With PBEsol, harmonic, at constant volume, we obtain for LuCuO2 (R-3m) (element: Cu) a vibrational heat capacity at 298 K from PBEsol harmonic phonon calculations of 81.6 J/(mol K).
With harmonic phonons (r2SCAN+U, with PBEsol+U's Born charges), we obtain for CuMoF6 (P-1) a S_vib (298 K, r2SCAN+U) of 196.8 J/(mol K), a minimum phonon frequency over cell-doubling q-points calculated with r2SCAN+U (negative values indicate imaginary modes) of 44 1/cm, a high-to-low edge ratio of the lowest vibrational band gap in r2SCAN with a Hubbard U correction (1 if no gap exists) of 1.06, a r2SCAN+U wavenumber of the highest optical mode at Γ excluding the non-analytical term of 603 1/cm, a largest imaginary phonon frequency (r2SCAN+U, reported as negative, 0 if none) of 0 1/cm and a softest zone-centre optic mode frequency (r²SCAN+U, negative when imaginary) of 114 1/cm.
With PBEsol, we obtain for TlInS2-II (R-3m) a frequency of the lowest Γ-point optical mode (negative values denote imaginary frequencies) of 46.06 1/cm, a direction-averaged CLTE at 300 K of 18.05 ppm/°C, a CTE perpendicular to c at 300 K of 9.452 ppm/°C, a CTE ∥ c at 300 K of 35.25 ppm/°C, an overall Grueneisen parameter (T = 300 K) of 1.776 and a Cp at 300 K of 97.76 J/(mol K).
With PBEsol, quasi-harmonic to first order, at constant pressure, we obtain for Zr2BS (P63/mmc) a constant-pressure heat capacity at 300 K calculated with PBEsol of 85.2 J/(mol K). In the lab, it shows a heat capacity of 87.88 J/(mol K) (polycrystal, 99.03% dense, 295 K).